## marcasite-type iron diselenide, -1.2% (100) biaxial strain
PBEsol results
lowest optical phonon frequency at Γ (imaginary shown as negative): 149.1 1/cm
average lattice thermal conductivity at 300 K: 33.31 W/m-K
orientation-averaged phonon thermal conductivity at 300 K for isotopically pure material: 39.69 W/m-K
measured: unstrained FeSe2 (Pnnm): thermal conductivity = 7.96 W/(m K) (polycrystal, 99.7% dense, 300 K, less the electrons' part, laser flash)

## SnGe (F-43m)
PBE results
remark: doubtful
electronic density of states near the Fermi level (within about 0.2 eV): 0.055 states/eV per atom

## Ga3SbP2 (Imm2)
r2SCAN results
r2SCAN high-frequency relative permittivity: 11.30

## caesium germanium iodide (CsGeI3) (R3m)
a switching path results
theoretical polarization switching field: 1.4 MV/cm

## DyIr2Si (I4_1/amd)
PBE results
ΔE_f: -1.0 eV per atom

## SrLaTaO5 (C2)
r²SCAN+rVV10 results
volume per atom: 14 Å3/atom

## Ba2La6O11 (R-3m)
HSE06 results
calculated direct band gap: 4.49 eV

## K2LiWCl6 (Fm-3m)
r²SCAN+rVV10 results
maximum magnetic moment on an individual atom: 1.77 Bohr magnetons
J_s: 0.00 T
energy by which FM order is favored over the best competing order: -15 meV per magnetic atom

## AgGeI3 (P6_322), temperature: 300
PET-OMAD, anharmonic (SCPH), static frequency at 300 K (on a structure that the potential relaxed and DFT didn't) results
static ω(Γ) of the lowest optical branch at T = 300 K (SCPH, MLIP): 13 1/cm

## AcOs2B2 (Fddd)
r2SCAN results
net magnetization: 0.0 Bohr magnetons per atom

## ScTiNbB6 (P-6m2)
r2SCAN results
shear elastic modulus: 253 GPa
modulus of elasticity in tension: 568 GPa

## CaSbF7 (P4_2/m)
r2SCAN results
net magnetization: 0.0 Bohr magnetons per atom

## CaEuBe3O5 (P3)
r2SCAN results
ρ: 4.21 g/cm^3
E_hull (compound itself excluded from the hull): 78 meV per atom
cohesive energy: 5.95 eV per atom

## YFeBr (P-3m1)
r²SCAN+rVV10 results
ΔE_f: -0.9 eV per atom

## zinc-blende ZnS, +1.6% equibiaxial strain in (001), other strain components zero
PBEsol results
conduction-band effective mass: 0.16 m_0
measured: unstrained ZnS (zincblende, F-43m): electron mass = 0.3 m_e (298 K)

## indium trichloride (InCl3) (C2/m), window: 120 400
optB86b-vdW results
phonon frequency ω of the strongest Raman-active mode with 120 < ω < 400 cm⁻¹: 259 1/cm
maximum phonon frequency ω_max at the Gamma point (no NAC): 276 1/cm